Simulation summary

Q: What does r2SCAN+rVV10 shifted to the HSE06 gap give for Cs5Au2OI [Immm]?
A: The refractive index extrapolated to infinite wavelength is 1.93, the ε_inf is 3.72, the refractive index at a wavelength of 589 nm is 2.05, the Δn (long-wavelength limit) is 0.118, the Δn at 589 nm is 0.194 and the optical absorption edge at 1 μm⁻¹ (direct transitions only) is 2.75 eV.

Q: What does r2SCAN+rVV10 shifted to the HSE06 gap give for monoclinic Cs2NpBr4F2 [C2/m]?
A: The refractive index extrapolated to infinite wavelength is 1.73, the ε_inf is 2.98, the refractive index at a wavelength of 589 nm is 1.76, the Δn (long-wavelength limit) is 0.106, the Δn at 589 nm is 0.122 and the V-number is 34.

Task: estimate the r2SCAN shifted to the HSE06 gap result for trigonal BaMgCr2O8 [P-3m1].
Answer: refractive index extrapolated to infinite wavelength 1.96, ε_inf 3.85, refractive index at a wavelength of 589 nm 2.03, Δn (long-wavelength limit) 0.022, Δn at 589 nm 0.032 and V-number 18

Q: What does r2SCAN+rVV10 shifted to the HSE06 gap give for orthorhombic WMoS4 [Cmm2]?
A: The refractive index extrapolated to infinite wavelength is 3.34, the ε_inf is 11.2, the refractive index at a wavelength of 589 nm is 4.04, the Δn (long-wavelength limit) is 0.765, the Δn at 589 nm is 1.489 and the optical absorption edge at 1 μm⁻¹ (direct transitions only) is 2.18 eV.

Q: What does r2SCAN+U shifted to the HSE06 gap give for trigonal Sn2VF6 [P-3m1]?
A: The refractive index extrapolated to infinite wavelength is 1.80, the ε_inf is 3.23, the refractive index at a wavelength of 589 nm is 1.88, the Δn (long-wavelength limit) is 0.132, the Δn at 589 nm is 0.186 and the optical absorption edge at 1 μm⁻¹ (direct transitions only) is 2.31 eV.

Task: estimate the r2SCAN shifted to the HSE06 gap result for orthorhombic BaZnO2 [Pna21].
Answer: refractive index extrapolated to infinite wavelength 1.91, ε_inf 3.66, refractive index at a wavelength of 589 nm 1.96, Δn (long-wavelength limit) 0.070, Δn at 589 nm 0.080 and V-number 28

Q: What does r2SCAN+rVV10 shifted to the HSE06 gap give for triclinic C18H24N10O12Zn [P-1]?
A: The refractive index extrapolated to infinite wavelength is 1.76, the ε_inf is 3.10, the refractive index at a wavelength of 589 nm is 1.81, the Δn (long-wavelength limit) is 0.459, the Δn at 589 nm is 0.536 and the V-number is 20.

Q: What does r2SCAN+U+rVV10 shifted to the HSE06 gap give for monoclinic SrCa2MnBr8 [P2/m]?
A: The refractive index extrapolated to infinite wavelength is 1.80, the ε_inf is 3.25, the refractive index at a wavelength of 589 nm is 1.84, the Δn (long-wavelength limit) is 0.020, the Δn at 589 nm is 0.021 and the V-number is 33.

Q: What does r2SCAN+rVV10 shifted to the HSE06 gap give for trigonal Li2Pb2NpO6 [P-3]?
A: The refractive index extrapolated to infinite wavelength is 2.13, the ε_inf is 4.52, the refractive index at a wavelength of 589 nm is 2.21, the Δn (long-wavelength limit) is 0.006, the Δn at 589 nm is 0.010 and the V-number is 18.

Task: estimate the r2SCAN shifted to the HSE06 gap result for cubic Cd4B6O13 [I-43m].
Answer: refractive index extrapolated to infinite wavelength 1.76, ε_inf 3.08, refractive index at a wavelength of 589 nm 1.78, V-number 45, optical absorption edge at 1 μm⁻¹ (direct transitions only) 4.73 eV and calculated absorption edge offset above E_g 0.53 eV

Task: estimate the r2SCAN shifted to the HSE06 gap result for scheelite-type ThGeO4.
Answer: refractive index extrapolated to infinite wavelength 1.94, ε_inf 3.78, refractive index at a wavelength of 589 nm 1.97, Δn (long-wavelength limit) 0.000, Δn at 589 nm 0.001 and V-number 51
Experimentally, ThGeO4 (I41/amd) has a refractive index of 1.954 (at 589 nm, along c, polarizing microscope).

Task: estimate the r2SCAN shifted to the HSE06 gap result for tetragonal Tl5YF8 [I-4].
Answer: refractive index extrapolated to infinite wavelength 1.98, ε_inf 3.93, refractive index at a wavelength of 589 nm 2.05, Δn (long-wavelength limit) 0.015, Δn at 589 nm 0.019 and V-number 19